Computed values

Q: What does HSE06 give for AgBaP (P-6m2) (-3% uniaxial deformation along [0001])?
A: The volume is 25.7 Å³ per atom.
In experiments on unstrained AgBaP (P63/mmc), the volume is 25.76 Å³/atom (diffraction).

Q: What does r2SCAN give for C6H10Cu4I4N8S2 (P-1)?
A: The r2SCAN gap without the coupling is 1.89 eV.

Q: What does HSE06 give for PbClBr (Pnma)?
A: The formation energy is -1.14 eV per atom.

Task: estimate the GW (G0W0 from r2SCAN) result for Ga2Te3 (Cc).
Answer: calculated least direct gap 1.74 eV, quasiparticle weight at valence top 0.76, quasiparticle weight at conduction bottom 0.78, calculated band gap with spin-orbit coupling 1.43 eV and calculated least direct gap with spin-orbit coupling 1.57 eV
Measurements on Ga2Te3 (F-43m) find a band gap of 1.1 eV (298 K).

Task: estimate the r2SCAN result for AlMgH5 (C2221) (remark: the crystal is unstable).
Answer: energy to give off H2 0.14 eV per molecule

Task: estimate the r2SCAN result for the (14-50) surface of Bi6TeO12 (R-3) (ending in 2 Bi (out of Bi6TeO4) over 2 O, 2 O, Bi4TeO4 (out of Bi6TeO4) and 2 O).
Answer: surface energy 0.31 J/m²

Q: What does PBEsol give for SnInSb (P3m1) (lattice fixed to that of AuSnSb)?
A: The lowest optical phonon at the zone centre (negative if imaginary) is 119.2 cm⁻¹.

Task: estimate the r2SCAN+rVV10 result for K3Y3ZrTe8 (R-3m).
Answer: field gradient Vzz (K) -1.01 ×10²¹ V/m², field gradient's asymmetry (K) 0.20, quadrupole coupling size (K) 1.47 MHz, highest NQR line (K) 0.740 MHz, field gradient Vzz (Y) -0.79 ×10²¹ V/m² and field gradient's asymmetry (Y) 0.11

Task: estimate the r2SCAN+U+rVV10 result for C20H28CoNa2O26 (P-1).
Answer: electron effective mass 6.30 electron masses

Q: What does r2SCAN give for AlTa4C2P (P-6m2)?
A: The bulk modulus is 216 GPa.

Task: estimate the the RPA on formation and cohesion (on r2SCAN's orbitals) result for InCu4Ca (F-43m).
Answer: cohesive energy by the RPA 3.03 eV per atom

Task: estimate the r2SCAN result for CoGdGe2 (Cmcm).
Answer: density 8.67 g/cm³, energy above competing phases 81 meV/atom, cohesive energy 4.65 eV/atom and states at Fermi level 0.36 per eV per atom

Q: What does HSE06 give for the (01-12) face of Cr2PbRb2O8 (R-3m) (O-terminated, with Rb beneath, from the bulk band edges)?
A: The surface ionization energy is 6.86 eV.

Task: estimate the r2SCAN+U result for BaPuO4(OH)·H2O (P-1).
Answer: volume 12.9 Å³ per atom

Task: estimate the r2SCAN result for RhTiP (Pnma).
Answer: interband ε2 (0.5 eV) 40, interband ε2 (0.75 eV) 29, interband ε2 (1 eV) 32, interband ε2 (1.25 eV) 38, interband ε2 (1.5 eV) 38 and interband ε2 (2 eV) 25

Task: estimate the optB88-vdW result for Ba2ScSbO6 (Fm-3m) (+0.75% biaxial strain in the (001) plane).
Answer: energy relative to the unstrained cell 1.391 meV/atom and mean in-plane stress, positive in tension 2.040 GPa